{"formula": "Nb6GeSb", "sg": "Pm-3", "xc": "r2SCAN", "remark": "metallic, and in good metals electrons carry most of the heat", "bulk-to-shear modulus ratio": 2.65, "speed of longitudinal sound waves [km s⁻¹]": 5.57, "shear wave velocity [km s⁻¹]": 2.79, "mean acoustic wave velocity [km s⁻¹]": 3.13, "Debye temperature TD [K]": 357, "minimum lattice thermal conductivity κ_min [W m-1 K-1]": 0.91}
{"formula": "CuSn4S8", "sg": "F-43m", "xc": "r2SCAN", "remark": "metallic, and in good metals electrons carry most of the heat", "bulk-to-shear modulus ratio": 2.18, "speed of longitudinal sound waves [km s⁻¹]": 4.52, "shear wave velocity [km s⁻¹]": 2.41, "mean acoustic wave velocity [km s⁻¹]": 2.69, "Debye temperature TD [K]": 285, "minimum lattice thermal conductivity κ_min [W m-1 K-1]": 0.66}
{"formula": "GdScO3 (gadolinium scandate)", "sg": "Pnma", "experiment": "longitudinal speed of sound = 6.567 km/s, transverse speed of sound = 3.55 km/s (averaged as for a polycrystal, from the elastic constants)", "xc": "r2SCAN", "bulk-to-shear modulus ratio": 2.00, "speed of longitudinal sound waves [km s⁻¹]": 6.67, "shear wave velocity [km s⁻¹]": 3.65, "mean acoustic wave velocity [km s⁻¹]": 4.07, "Debye temperature TD [K]": 522, "minimum lattice thermal conductivity κ_min [W m-1 K-1]": 1.4}
{"formula": "Ti3IrS8", "sg": "R-3m", "xc": "r²SCAN+rVV10", "remark": "metallic, and in good metals electrons carry most of the heat", "bulk-to-shear modulus ratio": 2.05, "speed of longitudinal sound waves [km s⁻¹]": 3.90, "shear wave velocity [km s⁻¹]": 2.12, "mean acoustic wave velocity [km s⁻¹]": 2.37, "Debye temperature TD [K]": 262, "minimum lattice thermal conductivity κ_min [W m-1 K-1]": 0.63}
{"formula": "Zr2Ag3", "sg": "P4/nmm", "xc": "r2SCAN", "remark": "metallic, and in good metals electrons carry most of the heat", "bulk-to-shear modulus ratio": 2.56, "speed of longitudinal sound waves [km s⁻¹]": 4.56, "shear wave velocity [km s⁻¹]": 2.31, "mean acoustic wave velocity [km s⁻¹]": 2.59, "Debye temperature TD [K]": 287, "minimum lattice thermal conductivity κ_min [W m-1 K-1]": 0.71}
{"formula": "Ag3MnS4", "sg": "I-42m", "xc": "r2SCAN", "remark": "metallic, and in good metals electrons carry most of the heat", "bulk-to-shear modulus ratio": 6.89, "speed of longitudinal sound waves [km s⁻¹]": 3.89, "shear wave velocity [km s⁻¹]": 1.36, "mean acoustic wave velocity [km s⁻¹]": 1.54, "Debye temperature TD [K]": 165, "minimum lattice thermal conductivity κ_min [W m-1 K-1]": 0.47}
{"formula": "Co21Al2B6", "sg": "Fm-3m", "xc": "r2SCAN", "remark": "metallic, and in good metals electrons carry most of the heat", "bulk-to-shear modulus ratio": 2.49, "speed of longitudinal sound waves [km s⁻¹]": 6.64, "shear wave velocity [km s⁻¹]": 3.40, "mean acoustic wave velocity [km s⁻¹]": 3.80, "Debye temperature TD [K]": 532, "minimum lattice thermal conductivity κ_min [W m-1 K-1]": 1.6}
{"formula": "BaZnF6", "sg": "R-3m", "xc": "r2SCAN", "bulk-to-shear modulus ratio": 2.54, "speed of longitudinal sound waves [km s⁻¹]": 4.25, "shear wave velocity [km s⁻¹]": 2.16, "mean acoustic wave velocity [km s⁻¹]": 2.42, "Debye temperature TD [K]": 299, "minimum lattice thermal conductivity κ_min [W m-1 K-1]": 0.82}